hybrid DFT (HSE06) run on ErMoO4F (P21/c), Co on Mo's site (remark: 4f levels left out) finished: (−3/−2) triple acceptor level above the valence band = 4.04 eV, (−3/−2) triple acceptor level below the conduction band = 1.20 eV
DFT (r2SCAN) run on ScInSeS (No. 160) finished: no = 3.137, refractive index nc (E ∥ c) = 3.232
DFT (r2SCAN) run on PtGeTe (No. 31) finished: Pt-5d N(EF) per eV per Pt atom = 0.078, Ge-4s N(EF) per eV per Ge atom = 0.029, Ge-4p N(EF) per eV per Ge atom = 0.062, Te-5s N(EF) per eV per Te atom = 0.015, Te-5p N(EF) per eV per Te atom = 0.14
vdW-DF-cx run on LaAuSb2 (No. 129) finished: unit-cell parameter a = 4.441 Å, unit-cell parameter c = 10.329 Å; vs lab value: a = 4.436, c = 10.432 Å (diffraction)